Simulation summary

crystal; symmetry; case; experiment; theory; remark; result
Be2B2PN5; No. 5; (20-1) facet; -; DFT (r2SCAN); -; surface ionization energy 5.69 eV
Hf0.64La0.36O1.15N0.45 glass; -; -; -; r2SCAN+rVV10; a learned potential made the glass; "Cahill-Pohl minimum thermal conductivity at 300 K 0.78 W/(m K); Cahill-Pohl minimum thermal conductivity at high temperature 0.84 W/(m K); longitudinal speed of sound 4.48 km/s; transverse speed of sound 2.27 km/s"
NiAs-type TiSe; P63/mmc; -; volume 17.06 Å³/atom (diffraction); r2SCAN+D4; -; volume 17.8 Å³/atom
alpha-LiGaO2; R-3m; -; -; DFT (r2SCAN); -; "elastic constant (C11) 361 GPa; elastic constant (C12) 104 GPa; elastic constant (C13) 41.4 GPa; elastic constant (C33) 226 GPa; elastic constant (C44) 56.1 GPa; elastic constant (C14) -26.1 GPa"
Mg6Ga5; No. 12; -; -; DFT (r2SCAN); -; "electrons per atom (filled shells, Ga 4s) 1.4; band centre from the Fermi level (filled shells, Ga 4s) -5.96 eV; electrons per atom (filled shells, Ga 4p) 2.8; band centre from the Fermi level (filled shells, Ga 4p) -3.06 eV"
orthorhombic Ti3Sn; -; (010) facet, 10.4 Å thick layer; -; HSEsol; -; density of states within about 0.2 eV of the Fermi level 0.869 states/eV per atom
C3H8N2O; No. 14; -; -; r2SCAN+rVV10; -; "energy above hull 60 meV/atom; cohesive energy 4.26 eV/atom; density 1.28 g/cm³"
Ba3LuIr2O9; No. 194; -; -; DFT (r2SCAN); -; states at Fermi level with spin-orbit coupling 0.38 per eV per atom
NiCu; No. 227; -; -; DFT (r2SCAN); -; net moment 0.21 μB/atom
RaPb2P2; R-3m; -; -; hybrid DFT (HSE06); -; theoretical layer band gap 1.36 eV
InTi3N2; No. 194; -; -; DFT (r2SCAN); -; "absorption of a small sphere in water (400 to 700 nm) 17 μm²/μm³; absorption of a small sphere in water (700 to 1350 nm) 4.1 μm²/μm³"
Ba2RuO2Se2; No. 12; -; -; DFT (r2SCAN); -; "field gradient Vzz (Se) -22.1 ×10²¹ V/m²; field gradient's asymmetry (Se) 0.33"
LiLaAg15Ga8Al7Se32; No. 3; -; -; HSEsol; -; energy of formation -0.71 eV/atom
Sr2GeAsSb; P-1; Au substituting for Ge, 1 in 6; -; vdW-DF2; doubtful: it includes the strain energy of another functional's geometry; substitution energy -0.61 eV
Al2O3-HfO2-La2O3 glass (molar ratio 34.6:52.9:12.5); -; -; -; r2SCAN+rVV10; a learned potential made the glass; "harmonic heat capacity (100 K) 0.148 J/(g K); harmonic heat capacity (150 K) 0.225 J/(g K); harmonic heat capacity (200 K) 0.290 J/(g K); harmonic heat capacity (250 K) 0.340 J/(g K); harmonic heat capacity (300 K) 0.378 J/(g K); harmonic heat capacity (400 K) 0.428 J/(g K)"
C20H18; No. 5; external pressure of 4.5 GPa; -; rVV10; -; theoretical band gap 2.60 eV
SrSi(AsO4)2; No. 12; -; -; DFT (r2SCAN); -; "electrons per atom (filled shells, O 2p) 5.0; band centre from the valence band top (filled shells, O 2p) -2.69 eV"
IrPtSnSiSb; P21; -; -; r2SCAN+rVV10; -; volume 19.4 Å³/atom
K6PuO6; No. 148; -; -; r2SCAN+U; -; magnetisation 0.096 T
Sc2Se3 (scandium(III) selenide); No. 12; Br-on-Se substitution, Wyckoff 4i, x = 0.26, y = 0, z = 0.75, growth conditions giving the defect its lowest formation energy; -; r2SCAN with HSE06 band edges; -; "formation energy with Fermi level at valence band top (charge +1) -1.04 eV; formation energy with Fermi level at valence band top (charge 0) 0.34 eV"
Al11O15N; P1; Al on N's site; -; hybrid DFT (HSE06); -; "transition level above valence band (+4/+3) 4.19 eV; transition level below conduction band (+4/+3) 1.76 eV; transition level above valence band (+3/+2) 4.77 eV; transition level below conduction band (+3/+2) 1.18 eV; transition level above valence band (+2/+1) 4.88 eV; transition level below conduction band (+2/+1) 1.08 eV"
Y3AgAl3Ge2; No. 189; -; -; DFT (r2SCAN); -; "elastic constant (C11) 129 GPa; elastic constant (C12) 64.9 GPa; elastic constant (C13) 57.7 GPa; elastic constant (C33) 166 GPa; elastic constant (C44) 73.9 GPa"
Sc5Sb4Te; No. 87; (100) facet, half a layer of ScTe termination above ScSb; -; r2SCAN+rVV10; -; surface energy 0.91 J/m2
RuPd4Pt5; No. 123; -; -; DFT (r2SCAN); -; bulk modulus 235 GPa
YPdAs; P63mc; (11-20) surface, 6.4 Å film; -; DFT (PBEsol); -; theoretical band gap 0.00 eV
Ni9InAl2; P4/mmm; -; -; DFT (r2SCAN); -; "width of hyperbolic range 0.00 eV; mean interband ε2 from 800 to 2500 nm 50"
Ti6As2O; No. 12; -; -; hybrid DFT (HSE06); -; theoretical band gap 0.00 eV
NbMo5; No. 123; -; -; DFT (PBEsol); -; theoretical band gap 0.00 eV
Ge (germanium); -; B–Sn defect pair (B_Ge–Sn_Ge); -; hybrid DFT (HSE06); -; net spin moment (charge -1) 0 μB
SrWN3; No. 12; -; -; hybrid DFT (HSE06); -; theoretical band gap 2.18 eV
Se53Sb20Te17As10 glass; -; -; -; r2SCAN+rVV10; a learned potential made the glass; "harmonic heat capacity (500 K) 0.258 J/(g K); harmonic heat capacity (600 K) 0.259 J/(g K)"
SrPdSnGe2; No. 107; -; -; DFT (r2SCAN); -; "unscreened plasma energy of free electrons 5.49 eV; least unscreened plasma energy over polarisations 4.35 eV; lowest plasmon 13.60 eV; plasmonic quality −ε1/ε2 at 633 nm 0.11; sunlight absorbed by an opaque piece 40 %; daylight through a 10 nm film 30 %"